BaYAgTe3 in Cmcm, #63 was studied in PET-OMAD-S (machine-learned potential), where its lowest optical phonon at the zone centre (negative if imaginary) equals 33.22 cm⁻¹, its mean linear thermal expansion coefficient at 300 K equals 17.62 10⁻⁶/K, its mean Grüneisen parameter at 300 K equals 1.434, its heat capacity at constant pressure at 300 K equals 150.12 J/(mol K) and its entropy at 298.15 K equals 286.32 J/(mol K). ordered Sr0.5Ca0.5O in R-3m, #166 was studied in PET-OMAD-S (machine-learned potential), where its lowest optical phonon at the zone centre (negative if imaginary) equals 134.7 cm⁻¹, its mean linear thermal expansion coefficient at 300 K equals 13.15 10⁻⁶/K, its thermal expansion coefficient across the c axis at 300 K equals 13.80 10⁻⁶/K, its thermal expansion coefficient along the c axis at 300 K equals 11.85 10⁻⁶/K, its mean Grüneisen parameter at 300 K equals 1.660 and its heat capacity at constant pressure at 300 K equals 44.78 J/(mol K). cubic BaNbO3 (at 15 gigapascals) was studied in PBEsol, where its lowest optical phonon at the zone centre (negative if imaginary) equals 157.4 cm⁻¹, its mean linear thermal expansion coefficient at 300 K equals 4.282 10⁻⁶/K, its mean Grüneisen parameter at 300 K equals 1.264, its heat capacity at constant pressure at 300 K equals 98.55 J/(mol K) and its entropy at 298.15 K equals 100.20 J/(mol K). SnCoGe in F-43m, #216 was studied in PET-OMAD-S (machine-learned potential), where its lowest optical phonon at the zone centre (negative if imaginary) equals 161.0 cm⁻¹, its mean linear thermal expansion coefficient at 300 K equals 14.29 10⁻⁶/K, its mean Grüneisen parameter at 300 K equals 2.108, its heat capacity at constant pressure at 300 K equals 73.05 J/(mol K) and its entropy at 298.15 K equals 104.43 J/(mol K). Within r2SCAN, MgAuIn in F-43m is found to have a lowest optical phonon at the zone centre (negative if imaginary) of 128.7 cm⁻¹, a mean linear thermal expansion coefficient at 300 K of 14.20 10⁻⁶/K, a mean Grüneisen parameter at 300 K of 1.756, a heat capacity at constant pressure at 300 K of 74.40 J/(mol K) and an entropy at 298.15 K of 121.14 J/(mol K). Within PET-OMAD-S (machine-learned potential), Ti2Ga in P6_3/mmc, #194 is found to have a lowest optical phonon at the zone centre (negative if imaginary) of 112.0 cm⁻¹, a mean linear thermal expansion coefficient at 300 K of 12.05 10⁻⁶/K, a mean Grüneisen parameter at 300 K of 1.815, a heat capacity at constant pressure at 300 K of 70.80 J/(mol K) and an entropy at 298.15 K of 88.56 J/(mol K). Within PBEsol, HfNi2P2 in P-3m1, #164 is found to have a lowest optical phonon at the zone centre (negative if imaginary) of 144.0 cm⁻¹, a mean linear thermal expansion coefficient at 300 K of 9.058 10⁻⁶/K, a mean Grüneisen parameter at 300 K of 1.826, a heat capacity at constant pressure at 300 K of 113.90 J/(mol K) and an entropy at 298.15 K of 137.20 J/(mol K). hcp Sr in P63/mmc was studied in LDA, where its lowest optical phonon at the zone centre (negative if imaginary) equals 39.62 cm⁻¹, its mean linear thermal expansion coefficient at 300 K equals 21.02 10⁻⁶/K, its thermal expansion coefficient across the c axis at 300 K equals 21.95 10⁻⁶/K, its thermal expansion coefficient along the c axis at 300 K equals 19.17 10⁻⁶/K, its mean Grüneisen parameter at 300 K equals 0.958 and its heat capacity at constant pressure at 300 K equals 26.08 J/(mol K). When Sr (Fm-3m) is measured, the linear thermal expansion coefficient is 22.5 10⁻⁶/K (298 K, CRC Handbook value), the linear thermal expansion coefficient is 23 10⁻⁶/K and the Grüneisen parameter is 1. When Sr (fcc, Fm-3m) is measured, the linear thermal expansion coefficient is 23 10⁻⁶/K (293 K). When Sr (α, Fm-3m) is measured, the heat capacity is 26.4 J/(mol K) (300 K). Ga4P2AsSb in P-42m was studied in r2SCAN, where its lowest optical phonon at the zone centre (negative if imaginary) equals 76.47 cm⁻¹, its mean linear thermal expansion coefficient at 300 K equals 5.768 10⁻⁶/K, its mean Grüneisen parameter at 300 K equals 0.769, its heat capacity at constant pressure at 300 K equals 182.56 J/(mol K) and its entropy at 298.15 K equals 244.24 J/(mol K). Within PBEsol, IrAsTe in Pmn2_1, #31 is found to have a lowest optical phonon at the zone centre (negative if imaginary) of 95.42 cm⁻¹, a mean linear thermal expansion coefficient at 300 K of 6.111 10⁻⁶/K, a mean Grüneisen parameter at 300 K of 1.420, a heat capacity at constant pressure at 300 K of 70.74 J/(mol K) and an entropy at 298.15 K of 94.80 J/(mol K). Within PBEsol, AuGaSn in F-43m, #216 is found to have a lowest optical phonon at the zone centre (negative if imaginary) of 117.2 cm⁻¹, a mean linear thermal expansion coefficient at 300 K of 16.10 10⁻⁶/K, a mean Grüneisen parameter at 300 K of 2.065, a heat capacity at constant pressure at 300 K of 76.02 J/(mol K) and an entropy at 298.15 K of 138.36 J/(mol K). Within PET-OMAD-S (machine-learned potential), ordered AlAs0.2Sb0.8 in I-4m2, #119 is found to have a lowest optical phonon at the zone centre (negative if imaginary) of 53.21 cm⁻¹, a mean linear thermal expansion coefficient at 300 K of 1.797 10⁻⁶/K, a mean Grüneisen parameter at 300 K of 0.215, a heat capacity at constant pressure at 300 K of 45.36 J/(mol K) and an entropy at 298.15 K of 66.14 J/(mol K). V2In in I4/mmm, #139 was studied in PET-OMAD-S (machine-learned potential), where its lowest optical phonon at the zone centre (negative if imaginary) equals 158.0 cm⁻¹, its mean linear thermal expansion coefficient at 300 K equals 8.835 10⁻⁶/K, its mean Grüneisen parameter at 300 K equals 1.454, its heat capacity at constant pressure at 300 K equals 70.65 J/(mol K) and its entropy at 298.15 K equals 91.35 J/(mol K). Within PET-OMAD-S (machine-learned potential), calcite-type cadmium carbonate (CdCO3) (at 4.5 gigapascals) is found to have a lowest optical phonon at the zone centre (negative if imaginary) of 68.10 cm⁻¹, a mean linear thermal expansion coefficient at 300 K of 6.056 10⁻⁶/K, a mean Grüneisen parameter at 300 K of 0.821, a heat capacity at constant pressure at 300 K of 80.60 J/(mol K) and an entropy at 298.15 K of 94.70 J/(mol K). In experiments on CdCO3 (G0_2 (calcite type), R-3c) at ambient pressure, the heat capacity is 82.39 J/(mol K) (298.15 K). In experiments on CdCO3 (R-3c) at ambient pressure, the standard entropy is 105 J/(mol K) (298 K). In experiments on CdCO3 (otavite, R-3c) at ambient pressure, the linear thermal expansion coefficient is -5.6 10⁻⁶/K (along a, 293 to 593 K). Within PET-OMAD-S (machine-learned potential), ordered Ba0.5Sr0.5Mg2 in F-43m, #216 is found to have a lowest optical phonon at the zone centre (negative if imaginary) of 80.36 cm⁻¹, a mean linear thermal expansion coefficient at 300 K of 29.21 10⁻⁶/K, a mean Grüneisen parameter at 300 K of 1.505, a heat capacity at constant pressure at 300 K of 75.48 J/(mol K) and an entropy at 298.15 K of 125.88 J/(mol K). Within PET-OMAD-S (machine-learned potential), CuGaSn in F-43m, #216 is found to have a lowest optical phonon at the zone centre (negative if imaginary) of 130.7 cm⁻¹, a mean linear thermal expansion coefficient at 300 K of 22.15 10⁻⁶/K, a mean Grüneisen parameter at 300 K of 2.259, a heat capacity at constant pressure at 300 K of 75.72 J/(mol K) and an entropy at 298.15 K of 123.48 J/(mol K). scheelite-type KTcO4 in I41/a was studied in PET-OMAD-S (machine-learned potential), where its lowest optical phonon at the zone centre (negative if imaginary) equals 61.24 cm⁻¹, its mean linear thermal expansion coefficient at 300 K equals 43.08 10⁻⁶/K, its mean Grüneisen parameter at 300 K equals 1.514, its heat capacity at constant pressure at 300 K equals 122.46 J/(mol K) and its entropy at 298.15 K equals 165.90 J/(mol K). As measured, it has a heat capacity of 123.3 J/(mol K) (298.15 K, low-temperature calorimetry) and a standard entropy of 164.78 J/(mol K) (298 K). Within r2SCAN, Sc3SnO in Pm-3m, #221 is found to have a lowest optical phonon at the zone centre (negative if imaginary) of 145.7 cm⁻¹, a mean linear thermal expansion coefficient at 300 K of 14.14 10⁻⁶/K, a mean Grüneisen parameter at 300 K of 2.064, a heat capacity at constant pressure at 300 K of 120.05 J/(mol K) and an entropy at 298.15 K of 155.95 J/(mol K). Within r2SCAN, Ga3P2As in Imm2 is found to have a lowest optical phonon at the zone centre (negative if imaginary) of 92.92 cm⁻¹, a mean linear thermal expansion coefficient at 300 K of 5.440 10⁻⁶/K, a mean Grüneisen parameter at 300 K of 0.773, a heat capacity at constant pressure at 300 K of 133.74 J/(mol K) and an entropy at 298.15 K of 165.78 J/(mol K). InGa3Al2P6 in Pmm2, #25 was studied in r2SCAN, where its lowest optical phonon at the zone centre (negative if imaginary) equals 69.15 cm⁻¹, its mean linear thermal expansion coefficient at 300 K equals 4.221 10⁻⁶/K, its mean Grüneisen parameter at 300 K equals 0.641, its heat capacity at constant pressure at 300 K equals 258.0 J/(mol K) and its entropy at 298.15 K equals 301.1 J/(mol K). Hf3ZrC in Pm-3m, #221 was studied in PET-OMAD-S (machine-learned potential), where its lowest optical phonon at the zone centre (negative if imaginary) equals 119.1 cm⁻¹, its mean linear thermal expansion coefficient at 300 K equals 6.121 10⁻⁶/K, its mean Grüneisen parameter at 300 K equals 1.222, its heat capacity at constant pressure at 300 K equals 112.15 J/(mol K) and its entropy at 298.15 K equals 168.90 J/(mol K). Within r2SCAN, GaAl3Sb3As in Pm is found to have a lowest optical phonon at the zone centre (negative if imaginary) of 51.87 cm⁻¹, a mean linear thermal expansion coefficient at 300 K of 5.409 10⁻⁶/K, a mean Grüneisen parameter at 300 K of 0.697, a heat capacity at constant pressure at 300 K of 183.36 J/(mol K) and an entropy at 298.15 K of 256.64 J/(mol K). GaAl5Sb6 in Pmm2 was studied in PET-OMAD-S (machine-learned potential), where its lowest optical phonon at the zone centre (negative if imaginary) equals 44.38 cm⁻¹, its mean linear thermal expansion coefficient at 300 K equals 3.106 10⁻⁶/K, its mean Grüneisen parameter at 300 K equals 0.353, its heat capacity at constant pressure at 300 K equals 275.2 J/(mol K) and its entropy at 298.15 K equals 408.5 J/(mol K). Within LDA, CaO in P63/mmc is found to have a lowest optical phonon at the zone centre (negative if imaginary) of 203.1 cm⁻¹, a mean linear thermal expansion coefficient at 300 K of 8.270 10⁻⁶/K, a thermal expansion coefficient across the c axis at 300 K of 6.934 10⁻⁶/K, a thermal expansion coefficient along the c axis at 300 K of 10.94 10⁻⁶/K, a mean Grüneisen parameter at 300 K of 1.162 and a heat capacity at constant pressure at 300 K of 41.42 J/(mol K). Measurements on CaO (Fm-3m) find a linear thermal expansion coefficient of 13 10⁻⁶/K (ceramic, 298 to 673 K, 96.3% dense), a linear thermal expansion coefficient of 13 10⁻⁶/K (ceramic, 293 to 1273 K) and a Grüneisen parameter of 1.27. Measurements on CaO (lime, Fm-3m) find a heat capacity of 42.8 J/(mol K) (298 K). Measurements on CaO (rock salt, Fm-3m) find a linear thermal expansion coefficient of 13.8 10⁻⁶/K.